Formula  Symmetry  System  Theory  Remark  Result  experimental value
ScZrF7  P42nm  -  DFT-PBEsol  -  density 3.59 g/cm³  -
B2 RuGa  -  at 3 GPa  DFT (r2SCAN)  -  density of states within about 0.2 eV of the Fermi level 0.835 states/eV per atom; mean Fermi velocity 5.037 10⁵ m/s  -
cubic Ca₃MgO₄  Pm3̄m  -  DFT-PBEsol  doubtful: the cell and its end members may not have kept one structure  energy of mixing from CaO and MgO in the Fm-3m structure 101.9 meV/atom  -
tetragonal EuPd₂Cd₂  I4/mmm  -  DFT (r2SCAN)  -  largest atomic moment 6.81 μB; magnetisation 0.74 T; size of the spin polarisation at Fermi level 37 %; lead of parallel spins over the best other order 4 meV per magnetic atom  -
hexagonal MoSSe  P6₃mc  nanosheet, 4 layers  PET-OMAD-S+D3(BJ) (machine-learned potential)  -  cleavage energy 0.95 J/m²  -
triclinic Rb₄CuSi₂O₇  P1̄  -  DFT (r2SCAN)  -  computed least direct gap 1.71 eV  -
B2 AuZn  -  +2% biaxial strain in the (001) plane  DFT (r2SCAN)  -  lowest optical phonon at the zone centre (negative if imaginary) 127.5 cm⁻¹  -
trigonal ScCuS₂  P3m1  -  PBE0  -  computed band gap 2.50 eV  band gap = 1.8 eV (optical absorption)